{"compound": "tetragonal GaTi8N4", "space_group": "I4/m, #87", "method": "r²SCAN", "bulk modulus B0 [GPa]": 181}
{"compound": "monoclinic PdSeO3", "space_group": "C2/m, #12", "system": "substitutional N impurity at the O site, Wyckoff 4i, x = 0.11, y = 0, z = 0.87, at equilibrium with the decomposition phases", "method": "r2SCAN+rVV10 with HSE06 band edges", "defect formation energy at the valence band maximum (q = 0) [eV]": 2.62, "defect formation energy at the valence band maximum (q = -1) [eV]": 4.42}
{"compound": "tetragonal CoAg5", "space_group": "P4/mmm, #123", "method": "PBEsol+DMFT", "long-time d-shell moment in the paramagnet (maximum over sites) [μB]": 1.879, "largest instantaneous d-shell magnetic moment [μB]": 1.967}
{"compound": "tetragonal BaGdNiFeO5", "space_group": "P4mm, #99", "method": "r2SCAN+U shifted to the HSE06 gap", "calculated absorption onset relative to the band gap [eV]": 0.60, "direct absorption onset at α = 10 μm⁻¹ [eV]": 4.02, "absorption coefficient at 589 nm from direct transitions [per μm]": 0.00, "maximum theoretical PV efficiency for a 0.5-micrometer-thick absorber (direct absorption only) [%]": 4.4}
{"compound": "tetragonal V5Cr4Ru", "space_group": "P4/mmm, #123", "method": "r²SCAN", "bulk modulus B0 [GPa]": 154}
{"compound": "cubic Sr3N2", "space_group": "Ia-3, #206", "method": "r²SCAN", "energy above the ground-state hull [meV per atom]": 20, "crystal binding energy relative to isolated atoms [eV atom⁻¹]": 3.65, "mass density [g/cm^3]": 4.20}
{"compound": "Ga7AlS8", "space_group": "P3m1", "system": "+0.5% uniaxial strain along [11-20]", "method": "r2SCAN+D3(BJ)", "average lateral strain [%]": -0.114}
{"compound": "Co2Ni3Al2", "space_group": "C2/m", "system": "(100) surface, 7.5 Å film", "method": "PBEsol+DMFT", "long-time d-shell moment in the paramagnet (maximum over sites) [μB]": 1.297, "largest instantaneous d-shell magnetic moment [μB]": 1.702, "quasiparticle mass enhancement 1/Z": 3.597}
{"compound": "chalcopyrite BeSnAs2", "space_group": "I-42d, #122", "system": "missing Be atom", "method": "r2SCAN with HSE06 band edges", "unpaired-electron count n_unp at a net charge of +2": 0.00, "unpaired-electron count n_unp at a net charge of +1": 1, "unpaired-electron count n_unp at a net charge of 0": 0.00, "unpaired-electron count n_unp at a net charge of -1": 1, "unpaired-electron count n_unp at a net charge of -2": 0.00}
{"compound": "(100)-oriented cubic VW3 surface", "space_group": "Fm-3m, #225", "system": "outermost layer a half-occupied layer of VW, subsurface 2 W", "method": "r²SCAN", "isotropic part of the surface stress tensor (positive for tension) [N/m]": 2.8}
{"compound": "tetragonal SrSnO3", "space_group": "I4/mcm, #140", "method": "r2SCANh", "atomic volume [Å3/atom]": 13, "expt.": "SrSnO3 (Pnma): volume 13.13 Å³/atom (diffraction)"}
{"compound": "monoclinic TiSbS4", "space_group": "P2/m, #10", "method": "r2SCAN+rVV10", "remark": "metallic, and in good metals electrons carry most of the heat", "B/G ratio": 1.55, "longitudinal speed of sound [km/s]": 4.26, "shear sound velocity [km/s]": 2.51, "Debye-averaged speed of sound [km/s]": 2.78, "Debye temperature θD [K]": 296, "κ_min [W/m-K]": 0.66}